Computed values

r2SCAN run on orthorhombic Ta3Cu [#65] finished: volume = 16 Å³/atom
r2SCAN run on monoclinic Au3Sc3S3Te2Se [#8] finished: volume = 24 Å³/atom
PET-OMat-S (machine-learned potential) run on orthorhombic PdAl [#59] finished: volume = 15 Å³/atom
r2SCAN+rVV10 run on tetragonal BaAgP [#109] finished: volume = 26 Å³/atom; vs expt.: BaAgP (P63/mmc): volume = 25.76 Å³/atom (diffraction)
LDA run on hexagonal Rb2NaP [#194], biaxial ε∥ = -0.75%, (0001) plane finished: volume = 31 Å³/atom
r2SCAN+rVV10 run on triclinic Sb2SiSe7 [#2] finished: volume = 31 Å³/atom
r2SCAN+U run on triclinic K2GeVF6 [#2] finished: volume = 15 Å³/atom
PBEsol run on monoclinic ordered CdSe0.25Te0.75 [#6], biaxial ε∥ = -1.5%, (001) plane finished: volume = 32 Å³/atom
r2SCAN run on FeB2 [Pnma] finished: volume = 7 Å³/atom; vs expt.: FeB2 (P6/mmm): volume = 8.12 Å³/atom (diffraction)
MACE-MPA-0 (machine-learned potential) run on monoclinic Sr2GeO2S2 [#12] finished: volume = 19 Å³/atom
r2SCAN+rVV10 run on rhombohedral CsNaLiP [#160] finished: volume = 30 Å³/atom
r2SCAN+rVV10 run on RbK5O2Cl2 [Amm2] finished: volume = 27 Å³/atom
r2SCAN run on hexagonal MgAu2Al [#194] finished: volume = 18 Å³/atom
r2SCAN+U run on orthorhombic MgMo2O5 [#63] finished: volume = 13 Å³/atom
r2SCAN run on monoclinic Ba3Ag2In4 [#12] finished: volume = 32 Å³/atom
HSE06 run on monoclinic La3SbBiAs [#15], 2 GPa finished: volume = 32 Å³/atom
r2SCAN run on hexagonal Mg6RhIn2 [#189] finished: volume = 21 Å³/atom
PBEsol run on Cs2Na3LiF6 [C2] finished: volume = 16 Å³/atom
r2SCAN run on monoclinic LuIrO4 [#14] finished: volume = 12 Å³/atom
PBEsol run on Co3Ag3Cu [Cm] finished: volume = 13 Å³/atom
r2SCAN run on InIrO4 [P21/c] finished: volume = 12 Å³/atom
r2SCAN+D4 run on monoclinic Ca6S5 [#12] finished: volume = 25 Å³/atom
r2SCAN+rVV10 run on tetragonal SiTe3 [#140] finished: volume = 35 Å³/atom
r2SCAN run on D03-ordered triiron aluminide, under uniaxial strain of -3.6% in the [111] direction (remark: doubtful) finished: volume = 12 Å³/atom
PBEsol run on ilmenite-type CuVO3 [#148] finished: volume = 10 Å³/atom
r2SCAN run on byströmite (magnesium antimonate) finished: volume = 11 Å³/atom; vs expt.: volume = 10.97 Å³/atom (diffraction)
WC run on InGa2Ge [P4/mmm] finished: volume = 20 Å³/atom
r2SCAN+U run on orthorhombic TlMgCrF6 [#46] finished: volume = 15 Å³/atom
r2SCAN run on cubic NbZn2 [#227] finished: volume = 15 Å³/atom; vs expt.: NbZn2 (P63/mmc): volume = 15.02 Å³/atom (diffraction)
PET-MAD-S 1.6 (machine-learned potential) run on monoclinic FrRbCu2Te2 [#12] finished: volume = 33 Å³/atom
HSE06 run on rhombohedral CaMgS2 [#166] finished: volume = 20 Å³/atom
r2SCAN run on rhombohedral CaFe2ScN3 [#160] finished: volume = 12 Å³/atom